We ran r2SCAN on Ba2Pt2H (space group P-6m2) and found that its atomic volume is 27 A^3/atom.
When a neutral Hf vacancy (3-fold site) in Hf2Zr2N3 (space group R3m) (-0.8% biaxial epitaxial strain on (0001) (ordered-phase indexing), 28-atom simulation cell, elemental phases as reference) is calculated with r2SCAN, the formation energy is 2.9 eV.
When Cu2AuVSe4 (space group P-42m) is calculated with HSE06, the calculated band gap is 1.4 eV.
We ran r2SCAN on MgMnGe (space group P-62m) and found that its calculated band gap is 0.0 eV.
We ran r2SCAN+rVV10 on YbIn2Se4 (space group Cccm) and found that its atomic volume is 27 A^3/atom.
In the lab, BaMg2Sb2 (P-3m1) shows a = 4.77, c = 8.1 Å (diffraction) and a density of 4.47 g/cm³ (Al2CaSi2 type, X-ray density). We ran PBEsol on BaMg2Sb2 (space group P-3m1) and found that its cell parameter a is 4.762 angstrom, its c lattice constant is 8.058 angstrom, its ρ_calc is 4.506 g cm⁻³ and its mean NN distance is 3.008 angstrom.
When La-326 (space group I4/mmm) (double counting: following, kelvin: 600) is calculated with PBEsol+DMFT at 600 K, the magnetic-ion character at the poorer band edge in DMFT, set to 0 if gapless or if a wide band determines the gap is 0.0 %.
When Sc3Zr3N2S4 (space group P-6m2) is calculated with r2SCAN, the shear elastic modulus is 105 GPa and the elastic modulus (E) is 256 GPa.